Simulation summary

HSE06@PBE predicts that Al3InGa2Se4S2 (space group Cm) has a computed band-gap energy of 1.9 eV.
r2SCAN+rVV10 predicts that monoclinic AgPbAuS2 (space group C2/c) has a computed band-gap energy of 0.8 eV.
r2SCAN meta-GGA predicts that cubic Ni3CdP (space group Pm-3m) has a computed band-gap energy of 0.0 eV.
HSE03 gives trigonal C2Si(11-20) surface (space group P3m1) (film thickness 7.3 Å) a computed band-gap energy of 0.0 eV.
PBE0 gives rhombohedral ScIn2GaO6 (space group R3) a computed band-gap energy of 4.5 eV.
HSE06 hybrid DFT predicts that orthorhombic hafnium nitride iodide (space group Pmmn) has a computed band-gap energy of 2.6 eV.
DD-RSH-CAM with spin-orbit coupling predicts that K2Tl4(CO3)3 (space group Cm) has a computed band-gap energy of 5.4 eV.
GGA-PBE gives trigonal YGaN2 (space group P3m1) a computed band-gap energy of 0.8 eV.
AM05 gives tetragonal Pd3Ni4Ge4Si (space group I4mm) a computed band-gap energy of 0.0 eV.
DFT-LDA predicts that cubic WRu2Al (space group Fm-3m) (keeping the NbRu2Al lattice) has a computed band-gap energy of 0.0 eV.
HSE06 hybrid DFT predicts that rhombohedral SrPtCl6 (space group R-3m) has a computed band-gap energy of 2.8 eV.
r2SCAN meta-GGA gives HfAl3 (space group Fmmm) a computed band-gap energy of 0.0 eV. In experiments on HfAl3 (I4/mmm), the band gap is 0 eV (metallic, no gap).
r2SCAN meta-GGA gives Hg2Ta2O7 (space group Imma) a computed band-gap energy of 1.0 eV. In the lab, Hg2Ta2O7 (Fd-3m) shows a band gap of 1.8 eV (n-type electrode).
HSE06 hybrid DFT gives rhombohedral Tl3AsS3 (space group R3m) a computed band-gap energy of 1.5 eV.
rev-vdW-DF2 predicts that rhombohedral GeBi2Te4 (space group R-3m) (biaxial ε_∥ = +1%, (0001) plane) has a computed band-gap energy of 0.4 eV. Experimentally, unstrained GeBi2Te4 (R-3m) has a band gap of 0.2 eV (0 K).
r2SCANh gives GaAl3P4 (space group P21) a computed band-gap energy of 2.6 eV.
HSE06 hybrid DFT gives monoclinic YLuSi2O7 (space group C2/m) a computed band-gap energy of 6.6 eV.
WC gives rocksalt yttrium monosulfide (space group Fm-3m) (uniaxial [110] strain of +2%) a computed band-gap energy of 0.0 eV. Measurements on unstrained YS (Fm-3m) find a band gap of 0 eV (a metal, no gap).
GW (G₀W₀@PBE) predicts that gallium phosphide (keeping the GaAs lattice) has a computed band-gap energy of 1.1 eV. In the lab, unstrained GaP (F-43m) shows a band gap of 2.27 eV.
r2SCAN+rVV10 gives cubic selenium tetrabromide (space group I-43m) a computed band-gap energy of 2.3 eV.
HSE06@PBE gives rock-salt CsF (space group Fm-3m) a computed band-gap energy of 7.5 eV. When it is measured, the band gap is 9.9 eV.
GGA-PBEsol gives monoclinic ordered CdTe0.5Se0.5 (space group Cm) a computed band-gap energy of 0.4 eV.
PBE+D3(BJ) gives Al2PSb (space group P3m1) (-4.5% biaxial strain in the (0001) plane) (remark: doubtful: so small a gap may close between the k-points) a computed band-gap energy of 0.1 eV.
GGA-PBEsol gives HgWO4 (space group C2/c) a computed band-gap energy of 2.2 eV.